Calculated properties

FePd2Au (P4/mmm), spins parallel by DFT-PBEsol => net magnetic moment 0.88 μB per atom
monoclinic CuF6Sn (C2/c, monoclinic) by DFT-HSE06 => sizes of the largest moments within atomic spheres (Cu) 0.85 μB
monoclinic ZrO2 (P21/c), Cl on O's site next to N on O's site by DFT-HSE06 => binding energy (positive if they attract) (Fermi level at mid-gap) 0.25 eV, binding energy (positive if they attract) (Fermi level at the conduction band's bottom) 0.04 eV, binding energy (positive if they attract) (between neutral defects) 3.58 eV
fluorite-type SrCl2 (Fm-3m) by DFT-HSE06 => theoretical least direct gap 6.82 eV [measured: band gap 7.5 eV]
film of a-Si0.6Ti0.4O2 on 4H-SiC by DFT-r2SCAN (remark: a learned potential made the glass) => insulator density 2.410 g/cm³, insulator's optical permittivity 2.713
tetragonal AgAl2CuSe4 (I-42m, tetragonal), V_Ag, in the growth limit that most favours this defect by r2SCAN with HSE06 band edges => formation energy with Fermi level at valence band top (charge 0) 0.37 eV, formation energy with Fermi level at valence band top (charge -1) 0.51 eV
hexagonal lanthanum fluoroselenide (P63/mmc, hexagonal), V_F by r2SCAN with HSE06 band edges => transition level above valence band (+1/0) 2.52 eV, transition level below conduction band (+1/0) 0.10 eV
tetragonal BrCs4IO (I4mm, tetragonal) by DFT-PBEsol (remark: doubtful) => mean electronic relative permittivity 3.037, long-wavelength refractive index (mean over directions) 1.743
trigonal Cl6CsInNp (P312, trigonal), 237Np Mössbauer spectrum by DFT-r2SCAN => isomer shift against NpAl2 (Np) -4 mm/s
tetragonal Al7Ba2Mg (P-4m2, tetragonal) by DFT-r2SCAN => nearest neighbours (Al–Al) 2.70 Å, nearest neighbours (Mg–Al) 2.79 Å, nearest neighbours (Ba–Al) 3.50 Å
scheelite-type hafnium orthosilicate (I41/a, tetragonal) by DFT-r2SCAN => formation energy -3.40 eV per atom [measured: HfSiO4 (I41/amd): formation enthalpy -2050 kJ/mol, or -3.542 eV/atom (powder, 298 K, drop solution calorimetry)]
orthorhombic carbon ditelluride (Ibam, orthorhombic) by r2SCAN+D3(BJ) (remark: without LO-TO splitting) => highest zone-center phonon frequency 1077 cm⁻¹
monoclinic As2GeSb2SiZn2 (C2, monoclinic) by PBE0 => energy of mixing from Zn2GeSiAs4 and Zn2GeSiSb4 in the I-4 structure 32.93 meV/atom
hexagonal xenon (P63/mmc, hexagonal), under 1.5 GPa by rVV10 => volume 46.7 Å³ per atom
SrNi2Si2 (Cmcm) by DFT-r2SCAN (remark: metallic, and in good metals electrons carry most of the heat) => bulk over shear modulus 1.52, longitudinal sound speed 5.23 km/s, transverse sound speed 3.10 km/s, mean sound speed 3.43 km/s, Debye temperature 390 K, minimum lattice thermal conductivity 0.93 W/(m K)
monoclinic strontium magnesium molybdenum oxide (P21/c, monoclinic), T/K = 600 by DFT-r2SCAN => frequency below which heat is carried in 100 nm grains (50%) 109 cm-1, frequency below which heat is carried in 100 nm grains (90%) 392 cm-1
tetragonal Al16Fe3Zr4 (P4/mmm, tetragonal) by DFT-r2SCAN => mean Bader basin volume (Zr) 16.1 Å³, mean Bader basin volume (Fe) 28.9 Å³, mean Bader basin volume (Al) 13.9 Å³
orthorhombic Cs2GaH4In (Amm2, orthorhombic) by r2SCAN+D4 (remark: doubtful: it includes the strain energy of another functional's geometry) => formation energy -0.29 eV per atom
orthorhombic GaLaNi2 (Pmma, orthorhombic) by DFT-r2SCAN => plasma frequency 3.53 eV, rms Fermi velocity 4.11 ×10⁵ m/s, resistivity times mean free path 17.5 ×10⁻¹⁶ Ω m², lowest plasma frequency 3.16 eV, highest plasma frequency 3.73 eV, resistivity times mean free path along best axis 15.6 ×10⁻¹⁶ Ω m²
R-3m LaCuO2(01-12)/Fd-3m Ge(100) junction by r2SCAN+rVV10 => work of separation 0.967 J/m², shortest distance across 1.89 Å, interface dipole -1.80 eV
monoclinic Cd6S3SeTe2 (C2, monoclinic) by DFT-r2SCAN => lowest optical phonon at the zone centre (negative if imaginary) 36.67 cm⁻¹
triclinic F6HKPb (P1, triclinic) by r2SCAN shifted to the HSE06 gap => onset of direct absorption at 1 per μm 5.38 eV, theoretical onset above band gap 0.16 eV, onset of direct absorption at 10 per μm 5.72 eV, direct absorption at 589 nm 0.00 per μm, efficiency of an ideal solar cell 0.5 μm thick by direct absorption 0.0 %
tetragonal dimagnesium cobalt pentahydride (P4/nmm, tetragonal), T/K = 300 by DFT-r2SCAN => lattice thermal conductivity (a) 9.4 W/(m K), lattice thermal conductivity (b) 9.4 W/(m K), lattice thermal conductivity (c) 7.9 W/(m K)
(001)-oriented monoclinic BiO3Sc surface (P21/c, monoclinic), film 11.3 angstroms in thickness by HISS => surface ionization energy 6.55 eV
orthorhombic F3OOs (P212121, orthorhombic) by DFT-r2SCAN => energy above hull 0.0 meV/atom, cohesive energy 4.47 eV/atom, density 7.20 g/cm³, formation energy with spin-orbit coupling -1.760 eV/atom
rhombohedral AgBiK2Rb3Sb (R3m, rhombohedral) by DFT-PBEsol => mean electron effective mass 0.14 electron masses
cubic InLiPdZr (F-43m, cubic) by DFT-PBEsol => hole mass (harmonic mean over directions) 0.678 m_e, shear modulus (Hill average) 64.37 GPa, Young's modulus (Hill average) 163.2 GPa, elastic constant C11 168.0 GPa, elastic constant C12 91.69 GPa
Fm-3m Al(111)/Pnma BaBr2(100) interface, coincidence cell 2 by r2SCAN+rVV10 with HSE06 band edges (remark: this method failed a lab check: a barrier's change between two metals on one substrate) => electron barrier 1.81 eV, hole barrier 3.39 eV
Nb(110) in contact with polar orthorhombic hafnia-type ZrO2(110) by r2SCAN+rVV10 (remark: this method failed a lab check: a work of adhesion's change between two substrates) => work of separation 2.13 J/m², work of adhesion (at most twice the metal's surface energy) 2.13 J/m², contact angle 98.2 degrees
R3m BaTiO3(11-20)/F-43m TiNiSn(110) by r2SCAN+rVV10 with HSE06 band edges => valence offset (film less substrate) -3.44 eV, conduction offset (film less substrate) -0.36 eV
orthorhombic CrGaS3 (Pnma, orthorhombic), T/K = 600 by DFT-r2SCAN => lattice thermal conductivity within one 100 nm grain (a) 2.1 W/(m K), lattice thermal conductivity within one 100 nm grain (b) 10 W/(m K), lattice thermal conductivity within one 100 nm grain (c) 2.4 W/(m K)
orthorhombic Al2CrO5 (Cmcm, orthorhombic) by r2SCAN+U shifted to the HSE06 gap => refractive index at long wavelengths 2.01, electronic permittivity 4.06, refractive index at 589 nm 2.12, birefringence at long wavelengths 0.191, birefringence at 589 nm 0.301, onset of direct absorption at 1 per μm 2.66 eV